crystal, symmetry, case, theory, remark, result, experimental value
Sr2Ag6InGa, C2/m, -, r2SCAN meta-GGA, -, interband ε2 (0.5 eV) 111; interband ε2 (0.75 eV) 71; interband ε2 (1 eV) 39; interband ε2 (1.25 eV) 26; interband ε2 (1.5 eV) 17; interband ε2 (2 eV) 12, -
Li2Mg2Ga, Cmcm, -, r2SCAN meta-GGA, -, energy given off on taking up solid Mg 0.00 eV per Mg atom; mass that the first step takes up as Mg 4108.6 %, -
TiSn6F16, C2/c, -, r²SCAN+rVV10, -, elastic constant (C11) 35.8 GPa; elastic constant (C12) 7.4 GPa; elastic constant (C13) 26.5 GPa; elastic constant (C22) 42.7 GPa; elastic constant (C23) 14.3 GPa; elastic constant (C33) 54.0 GPa, -
PtAuAg2(110) surface, Pmm2, film 4.6 angstroms in thickness, MACE-MPA-0 (machine-learned potential), -, surface energy 0.9 J/m², -
M'-YTaO4, P2/c, Y on Ta's site, r²SCAN with HSE06 band edges, further charges may be stable, zero phonon line (electron capture at charge -1) 4.00 eV; relaxation energy (electron capture at charge -1) 1.12 eV; mean phonon energy (electron capture at charge -1) 53 meV; lower bound on the Huang Rhys factor (electron capture at charge -1) 21.1; classical barrier to nonradiative capture (electron capture at charge -1) 1.86 eV; emission peak if radiative (electron capture at charge -1) 2.88 eV, -
CuSbS3, R-3, "antisite Sb on the S sublattice, growth conditions giving the lowest defect formation energy", r²SCAN+rVV10 with HSE06 band edges, further charges may be stable, formation energy with Fermi level in mid gap 2.09 eV, -
YAl2, P63/mmc, -, r2SCAN meta-GGA, -, permittivity at 633 nm (ε1) 5.1; permittivity at 633 nm (ε2) 28, -
V12CrAl3, Pmmm, -, r2SCAN meta-GGA, -, field gradient Vzz (Cr) -0.69 ×10²¹ V/m²; field gradient's asymmetry (Cr) 0.41; quadrupole coupling size (Cr) 2.49 MHz; highest NQR line (Cr) 1.28 MHz, -
RhTi3Se6, R-3, -, r2SCAN meta-GGA, -, interband ε2 (0.5 eV) 55; interband ε2 (0.75 eV) 36; interband ε2 (1 eV) 20; interband ε2 (1.25 eV) 12; interband ε2 (1.5 eV) 13; interband ε2 (2 eV) 10, -
TaAl2, Pnma, -, r2SCAN meta-GGA, -, absorption of a small sphere in water (400 to 700 nm) 12 μm²/μm³; absorption of a small sphere in water (700 to 1350 nm) 4.8 μm²/μm³, -
RbSrNpCl6, P-31c, -, r²SCAN+U, -, "sizes of spin moments (with spin-orbit coupling, Np) 3.58 μB; net spin moment (with spin-orbit coupling) 3.88 μB per formula unit", -
YNi9In2, P4/mbm, -, r2SCAN meta-GGA, -, elastic constant (C11) 261 GPa; elastic constant (C12) 110 GPa; elastic constant (C13) 109 GPa; elastic constant (C33) 231 GPa; elastic constant (C44) 60.1 GPa; elastic constant (C66) 87.6 GPa, -
Y12Co6Au, Im-3, -, r2SCAN meta-GGA, -, magnetisation 0.020 T; spin polarisation at Fermi level 31 %, -
Ca3CdO4, Pm-3m, -, AFQMC, -, cohesive energy 4.943 eV/atom, -
Sr3Pd6As4P2, Immm, -, r2SCAN meta-GGA, -, permittivity at 633 nm (ε1) -0.13; permittivity at 633 nm (ε2) 12, -
R-Nb2O5, C2/m, -, r2SCAN meta-GGA, -, vibrational free energy (50 K) 71 meV/atom; vibrational free energy (100 K) 69 meV/atom; vibrational free energy (200 K) 61 meV/atom; vibrational free energy (298 K) 45 meV/atom; vibrational free energy (600 K) -39 meV/atom; vibrational free energy (1000 K) -205 meV/atom, -
SrGeTeO6, P312, -, GW (G0W0@r²SCAN), -, computed band gap 6.0 eV, -
HfZr3Co4Zn4, Cm, -, r2SCAN meta-GGA, -, volume 15 Å³ per atom, -
sodium monosilicide, C2/c, "P-for-Si substitution, 8f site at (0.06, 0.2, 0.69), most favorable growth conditions for the defect", r²SCAN with HSE06 band edges, -, formation energy with Fermi level at valence band top (charge +1) -0.03 eV; formation energy with Fermi level at valence band top (charge 0) 1.04 eV; formation energy with Fermi level at valence band top (charge -1) 2.54 eV, -
Ti2Co3Ga2, R-3m, -, r2SCAN meta-GGA, -, mean Bader basin volume (Ti) 9.8 Å³; mean Bader basin volume (Co) 14.5 Å³; mean Bader basin volume (Ga) 15.4 Å³, -
sulvanite-type copper tantalum sulfide, -, "Cu self-interstitial, growth conditions giving the lowest defect formation energy", r²SCAN with HSE06 band edges, further charges may be stable, formation energy with Fermi level at valence band top (charge +1) -0.39 eV; formation energy with Fermi level at valence band top (charge 0) 1.74 eV, -
Sr2GaNbO6, Fm-3m, -, r2SCAN meta-GGA, -, highest NQR line (O) 0.582 MHz, -
C15H13BrN2O, P21, -, HSE06 hybrid DFT, -, computed band gap 4.2 eV, -
C4H14MgN2O10P2, P21, -, r²SCAN+rVV10, -, bulk over shear modulus 1.94; longitudinal sound speed 5.35 km/s; transverse sound speed 2.96 km/s; mean sound speed 3.30 km/s; Debye temperature 481 K; minimum lattice thermal conductivity 1.5 W/(m K), -
RbGdTe2O8, C2/c, -, r2SCAN meta-GGA, -, field gradient Vzz (Rb) 1.18 ×10²¹ V/m²; field gradient's asymmetry (Rb) 0.70; quadrupole coupling size (Rb) 3.80 MHz; highest NQR line (Rb) 2.05 MHz; field gradient Vzz (Gd) 6.32 ×10²¹ V/m²; field gradient's asymmetry (Gd) 0.75, -
CoAl(110)/PdCoO2(01-12) junction, -, -, r²SCAN+rVV10, -, work of separation 2.86 J/m²; shortest distance across 1.92 Å; contact potential -0.07 eV, -
tin(II) sulfide, Cmcm, -, r²SCAN+rVV10, -, volume 30 Å³ per atom, SnS (Pnma): volume 24.31 Å³/atom (diffraction)
Y2Rh3IrSi4, P-4m2, -, r2SCAN meta-GGA, -, states at the Fermi level per eV per atom of its element (Y 4d) 0.61; states at the Fermi level per eV per atom of its element (Rh 4d) 0.38; states at the Fermi level per eV per atom of its element (Ir 5d) 0.32; states at the Fermi level per eV per atom of its element (Si 3p) 0.23, -
LiSrNiF6, P-31c, -, r²SCAN+U, -, nearest neighbours (Ni–F) 1.90 Å; nearest neighbours (Li–F) 2.02 Å; nearest neighbours (Sr–F) 2.43 Å, -
Cs2Ni3S4, P63/mmc, "O on S's site, site 4e at 0 0 0.15, in the growth that favours it most", r²SCAN+rVV10 with HSE06 band edges, -, formation energy with Fermi level in mid gap 0.78 eV, -
FrRb2PtO4, Immm, -, r2SCAN meta-GGA, -, volume 22 Å³ per atom, -
Ni6MoO9, R-3, -, r²SCAN+U, -, bulk modulus 160 GPa, -